Simulation summary

CoSeO3·2H2O [P21/c]; r2SCAN+U (remark: without LO-TO splitting); maximum zone-center phonon frequency (no LO-TO splitting): 3563 cm^-1
Hf4AsC2S [No. 187]; MACE-MPA-0 (machine-learned potential) (remark: without LO-TO splitting); maximum zone-center phonon frequency (no LO-TO splitting): 424 cm^-1
BaSi2 [No. 191], +1% strain along [11-20], no Poisson relaxation; HSE06 (remark: without LO-TO splitting); maximum zone-center phonon frequency (no LO-TO splitting): 436 cm^-1 [expt.: BaSi2 (orthorhombic, Pnma): highest zone-centre phonon 486 cm⁻¹ (film, Raman microscopy)]
WF5 [No. 15]; r2SCAN+U+rVV10 (remark: without LO-TO splitting); maximum zone-center phonon frequency (no LO-TO splitting): 730 cm^-1 [expt.: WF5 (C2/m): highest zone-centre phonon 751 cm⁻¹ (powder, 295 K, ATR infrared spectroscopy)]
V2InO6 [No. 5]; r2SCAN+U (remark: has imaginary modes; without LO-TO splitting); maximum zone-center phonon frequency (no LO-TO splitting): 742 cm^-1
MnSi4 [No. 229]; LDA (remark: without LO-TO splitting); maximum zone-center phonon frequency (no LO-TO splitting): 531 cm^-1
BeMgGeSiAs4 [No. 82]; HSE03 (remark: without LO-TO splitting); maximum zone-center phonon frequency (no LO-TO splitting): 481 cm^-1
TaRb2Br2I4 [No. 139]; SevenNet-l3i5 (machine-learned potential) (remark: without LO-TO splitting); maximum zone-center phonon frequency (no LO-TO splitting): 189 cm^-1
Y2Ru2O7 [Fd-3m]; r2SCAN (remark: without LO-TO splitting); maximum zone-center phonon frequency (no LO-TO splitting): 698 cm^-1
Ni4Hf3Sb2As2 [No. 121]; r2SCAN (remark: without LO-TO splitting); maximum zone-center phonon frequency (no LO-TO splitting): 260 cm^-1
ZrOHI [No. 166], pressure: 4 GPa; r2SCAN+D3(BJ) (remark: without LO-TO splitting); maximum zone-center phonon frequency (no LO-TO splitting): 1310 cm^-1
Mn [No. 166], (0001) in-plane biaxial strain of +1%; PET-OMAD-S (machine-learned potential) (remark: without LO-TO splitting); maximum zone-center phonon frequency (no LO-TO splitting): 301 cm^-1
VPd2Au [P4/mmm], +0.75% uniaxial strain along [100]; PBEsol (remark: without LO-TO splitting); maximum zone-center phonon frequency (no LO-TO splitting): 277 cm^-1
AlNi5 [No. 65], -4.5% strain along [001], no Poisson relaxation; PBEsol (remark: without LO-TO splitting); maximum zone-center phonon frequency (no LO-TO splitting): 381 cm^-1
ScCaNaF6 [No. 143]; HSE06 (remark: without LO-TO splitting); maximum zone-center phonon frequency (no LO-TO splitting): 449 cm^-1
Cu3Mg2P [No. 166], in the unit cell of Mg2Cu3As; MACE-MPA-0 (machine-learned potential) (remark: without LO-TO splitting); maximum zone-center phonon frequency (no LO-TO splitting): 255 cm^-1
hexagonal RuScSi; r2SCAN (remark: without LO-TO splitting); maximum zone-center phonon frequency (no LO-TO splitting): 438 cm^-1
Pt3S2Se4 [P-3m1]; rev-vdW-DF2 (remark: without LO-TO splitting); maximum zone-center phonon frequency (no LO-TO splitting): 316 cm^-1
AgNiSr2 [No. 194]; MACE-MPA-0 (machine-learned potential) (remark: without LO-TO splitting); maximum zone-center phonon frequency (no LO-TO splitting): 167 cm^-1
GaAl2N3 [Cm]; r2SCAN (remark: without LO-TO splitting); maximum zone-center phonon frequency (no LO-TO splitting): 792 cm^-1
Sr2GeO4 [I4/mmm]; r2SCAN (remark: without LO-TO splitting); maximum zone-center phonon frequency (no LO-TO splitting): 618 cm^-1
Mo2VTiO6 [No. 146], (0001) in-plane biaxial strain of +2.4%; PBEsol (remark: doubtful: it relaxed to a cell whose proportions differ from the given one's by over 8%; without LO-TO splitting); maximum zone-center phonon frequency (no LO-TO splitting): 600 cm^-1
ZnSrO2 [No. 62], pressure: 8 GPa; B3LYP (remark: without LO-TO splitting); maximum zone-center phonon frequency (no LO-TO splitting): 664 cm^-1
Al2Se5 [No. 12]; SevenNet-0+D3(BJ) (machine-learned potential) (remark: without LO-TO splitting); maximum zone-center phonon frequency (no LO-TO splitting): 400 cm^-1
Sr2Sc2O5 [P4/mmm]; r2SCAN+D3(BJ) (remark: without LO-TO splitting); maximum zone-center phonon frequency (no LO-TO splitting): 789 cm^-1
vacancy-ordered layered perovskite Bi2Cs3Br9; r2SCAN (remark: without LO-TO splitting); maximum zone-center phonon frequency (no LO-TO splitting): 190 cm^-1 [expt.: highest zone-centre phonon 191.1 cm⁻¹ (powder, 295 K, Raman scattering)]
GaNiSrBa [No. 160], pressure: 2 GPa; HSE06 (remark: without LO-TO splitting); maximum zone-center phonon frequency (no LO-TO splitting): 188 cm^-1
Bi2K2RbFr3 [No. 156]; PET-MAD-S 1.6 (machine-learned potential) (remark: without LO-TO splitting); maximum zone-center phonon frequency (no LO-TO splitting): 108 cm^-1
Li3NiCoMnO6 [C2]; LDA (remark: without LO-TO splitting); maximum zone-center phonon frequency (no LO-TO splitting): 594 cm^-1
VAlO4 [No. 216], (001) in-plane biaxial strain of -1%; CHGNet 0.3.0 (machine-learned potential) (remark: without LO-TO splitting); maximum zone-center phonon frequency (no LO-TO splitting): 955 cm^-1
InAl5As3P3 [P3m1]; PBEsol (remark: without LO-TO splitting); maximum zone-center phonon frequency (no LO-TO splitting): 452 cm^-1
AuBa2P [No. 225], (111) in-plane biaxial strain of -1.5%; PBEsol (remark: without LO-TO splitting); maximum zone-center phonon frequency (no LO-TO splitting): 159 cm^-1